{"compound": "Nb2La3N6", "space_group": "I4/mmm, tetragonal", "method": "r2SCAN meta-GGA", "crystal density [g/cm^3]": 6.81, "decomposition energy ΔE_d (compound minus competing phases) [meV/atom]": -213, "E_coh per atom [eV atom⁻¹]": 6.41, "N(E_F) [per eV per atom]": 0.17}
{"compound": "ordered Sn0.5Si0.5O2", "space_group": "I-4, tetragonal", "system": "uniaxially strained by -3.6% along [001]", "method": "GLLB-SC", "remark": "doubtful", "harmonic mean of the directional hole effective masses [m₀]": 5.692}
{"compound": "NiTaSi", "space_group": "P-62m, hexagonal", "method": "r2SCAN meta-GGA", "net magnetization [μB/atom]": 0.00}
{"compound": "ThGeO4", "space_group": "I41/amd, tetragonal", "method": "r2SCAN meta-GGA", "crystal density [g/cm^3]": 7.07, "decomposition energy ΔE_d (compound minus competing phases) [meV/atom]": -4, "E_coh per atom [eV atom⁻¹]": 6.51, "measured": "density = 7.16 g/cm³ (zircon (β), X-ray density)"}
{"compound": "NbSiAs", "space_group": "P4/nmm, tetragonal", "system": "(001) in-plane biaxial strain of -2.4%", "method": "PET-OMat-S (machine-learned potential)", "V/N [Å3/atom]": 15.9, "measured": "unstrained NbSiAs (P4/nmm): volume = 16.04 Å³/atom (diffraction)"}
{"compound": "AuGa3", "space_group": "P4/nmm", "method": "r2SCAN meta-GGA", "formation energy [eV atom⁻¹]": -0.11}
{"compound": "NbTiCP", "space_group": "P4/mmm, tetragonal", "method": "DFT (PBE)", "second-order elastic constant C33 [GPa]": 433.7, "second-order elastic constant C44 [GPa]": 88.00, "Poisson's ratio (Voigt–Reuss–Hill average)": 0.240, "polycrystalline longitudinal sound velocity [km s⁻¹]": 7.979, "transverse sound velocity v_t of the polycrystalline aggregate [km s⁻¹]": 4.668, "Θ_D (elastic) [K]": 649.2}
{"compound": "AlIrLu", "space_group": "Pnma, orthorhombic", "method": "r2SCAN meta-GGA", "formation energy [eV atom⁻¹]": -1.05}
{"compound": "alpha-MoB2", "space_group": "P6/mmm, hexagonal", "method": "r2SCAN meta-GGA", "lowest ω_opt(Γ) (< 0 if imaginary) [1/cm]": 285.4}
{"compound": "Bi2AsSb3Se4Te5", "system": "sheet, +1.2% uniaxial strain along a shortest lattice vector", "method": "CHGNet 0.3.0 (machine-learned potential)", "elastic strain energy [meV/atom]": -0.641, "uniaxial stress (tension positive) [N/m]": 0.032}
{"compound": "C", "space_group": "R-3m, rhombohedral", "system": "two-dimensional (2D) nanosheet, layer count 1", "method": "DFT-LDA", "cleaving energy [J/m2]": 0.16}
{"compound": "ThBr2Cl2", "space_group": "C2/m, monoclinic", "method": "r²SCAN+rVV10", "V/N [Å3/atom]": 33.2}
{"compound": "perovskite VNaF3", "method": "HSE06 hybrid DFT", "calculated direct gap E_g^dir [eV]": 3.66}
{"compound": "CaRbAs", "space_group": "P4/nmm, tetragonal", "method": "DFT-LDA", "ω_max(Γ) without LO-TO splitting [1/cm]": 231}
{"compound": "InTi2C MAX phase", "method": "PBEsol with the coupling to phonons", "Sommerfeld coefficient [mJ/(mol K²)]": 3.08}
{"compound": "CuPtIrRu", "space_group": "P3m1, trigonal", "method": "r2SCAN meta-GGA", "remark": "without LO-TO splitting", "top zone-centre optical mode [1/cm]": 259}